First-principles data

tetragonal Hf$_2$Si (I4/mcm), (111) surface
functional: r2SCAN meta-GGA
workfunction: 3.83 eV

rhombohedral LaZn (R$\bar{3}$m)
functional: PET-OMat-S (machine-learned potential)
mean atomic volume: 26.6 Å³ per atom
expt.: LaZn (Pm-3m): volume = 26.37 Å³/atom (diffraction)